* glassy Te₆₂Sb₂₉Ge₉: r2SCAN+rVV10 (remark: a learned potential made the glass; its conductivities tend to be high) Cahill–Pohl κ_min at room temperature 0.23 W m⁻¹ K⁻¹, high-temperature minimum thermal conductivity (Cahill model) 0.23 W m⁻¹ K⁻¹, longitudinal speed of sound 2.17 km s⁻¹, vT 1.16 km s⁻¹
* Rb₆OSe₂ (P3̄m1): MACE-MPA-0 (machine-learned potential) polycrystalline shear modulus in the Voigt-Reuss-Hill approximation 8.87 GPa, E_VRH 22.03 GPa, elastic constant C11 28.22 GPa, elastic constant C12 6.28 GPa, elastic constant C13 8.18 GPa, elastic constant C33 26.53 GPa
* BeSeO₃·H₂O (P2₁2₁2₁), at T = 300 K: r2SCAN a-axis lattice thermal conductivity of a single 100 nm grain 1.3 W m⁻¹ K⁻¹
* Pb7Bi4Se13 (C2/m): PBE cell volume per atom 30.4 Å³ per atom [measured: volume 28.43 Å³/atom (100 K, diffraction)]
* thortveitite-type scandium digermanate: r2SCAN cell volume per atom 12.5 Å³ per atom
* NiTiSiO5 (Cc): r2SCAN+U calculated smallest direct band-gap energy Eg,dir 3.25 eV
* Pt₃Sn(111)/W-terminated WC(0001) interface: r2SCAN+rVV10 equilibrium interfacial distance d0 2.23 Å
* Nb₃Sb₃O₁₃ (Cm): r2SCAN (remark: has imaginary modes; without LO-TO splitting) maximum zone-center phonon frequency (no LO-TO splitting) 907 cm^-1
* Rb₂Ba₃Cu₂Sb₂S₁₀ (C2/m), positive charge carriers (holes): r2SCAN + SOC (remark: The undoped crystal's own electrons and holes change the coefficient by 10 μV/K or more up to 10¹⁸ per cm³ at 900 K, and the second set's often at heavier doping and lower temperature too. Those values hang on the gap, and on giving electrons and holes the same relaxation time. r2SCAN usually makes a gap too narrow) highest power factor normalised by the relaxation time at room temperature 7.7 ×10¹⁰ W/(m K² s), highest power factor normalised by the relaxation time at 600 K 9.5 ×10¹⁰ W/(m K² s), highest power factor normalised by the relaxation time at 900 K 10 ×10¹⁰ W/(m K² s)
* LiEuAsS₃ (P2₁/c): r2SCAN cell volume per atom 21.6 Å³ per atom [measured: volume 21.55 Å³/atom (100 K, diffraction)]
* AgBi3Se6 (P-1): MACE-MPA-0 (machine-learned potential) polycrystalline shear modulus in the Voigt-Reuss-Hill approximation 9.75 GPa, E_VRH 26.63 GPa, νH 0.366, polycrystalline longitudinal sound velocity 2.557 km s⁻¹, polycrystalline shear wave velocity 1.177 km s⁻¹, ΘD (elastic) 129.2 K
* K2Fe2Cl7 (C2/m): r2SCAN+U+rVV10 effective mass of holes in the a direction 22 m₀
* Y₈GaAl₂ (P1̄), neutral Al self-interstitial (Alᵢ), 33-atom simulation cell: PBEsol density of states within about 0.4 eV of the Fermi energy 1.013 states/eV per atom
* Sc₄PdAg₃ (P4/mmm), (110)-oriented surface, Sc₄PdAg₃ termination above Sc₄PdAg₃: r2SCAN surface energy σ 1.24 J/m²
* Cd₅OS₄ (I4̄m2), F substituting for O (F_O): r2SCAN with HSE06 band edges (remark: further charges may be stable) trap level Et − Ev (+1/0) 1.72 eV, trap depth Ec − Et (+1/0) 0.02 eV
* Zr2CO2 (R-3m): r2SCAN+rVV10 total magnetic moment per atom 0.00 μ_B/atom
* YMg2Cu3 (P63/mmc): r2SCAN elastic constant C11 121 GPa, elastic constant C12 48.5 GPa, elastic constant C13 47.9 GPa, elastic constant C33 120 GPa, elastic constant C44 31.6 GPa
* Mg₂TaO₃ (P3̄m1): r2SCAN elastic constant C33 442.7 GPa, elastic constant C44 137.4 GPa, νH 0.251, polycrystalline longitudinal sound velocity 6.950 km s⁻¹, polycrystalline shear wave velocity 4.006 km s⁻¹, ΘD (elastic) 621.0 K
* Cs3Ca2NpS6 (C2/m): r2SCAN+rVV10 E_above_hull 15 meV atom⁻¹, E_coh 4.38 eV per atom, ρ 4.32 g/cm3, heat of formation with spin-orbit effects included -1.872 eV per atom
* rhombohedral CdCN₂(112̄0)/hexagonal BaAgSb(0001) junction: r2SCAN+rVV10 interface separation energy 1.32 J/m², shortest nearest-neighbor distance across the interface 2.63 Å, interface dipole potential step ΔV 2.52 eV
* Ru6CoAl (Pm-3): r2SCAN ρ 10.49 g/cm3, nearest-neighbor distance averaged over all atoms 2.451 Å, a 4.785 Å, mean distance between the aluminum site and the 12 closest atoms 2.679 Å
* alpha-Ta5Si3 (I4/mcm): r2SCAN pressure coefficient dω/dp of the highest optical phonon 2.7 cm-1/GPa, Gruneisen parameter of the highest phonon mode 1.45, lowest Grüneisen parameter among modes from 50 cm-1 upward 1.1, bulk modulus 223 GPa
* NaSrScF6 (P312): HSE06 wavenumber of the lowest-lying optical phonon at the Brillouin zone centre (negative if imaginary) 82.45 cm^-1
* Zr2WGe6 (C222): r2SCAN cell volume per atom 16.9 Å³ per atom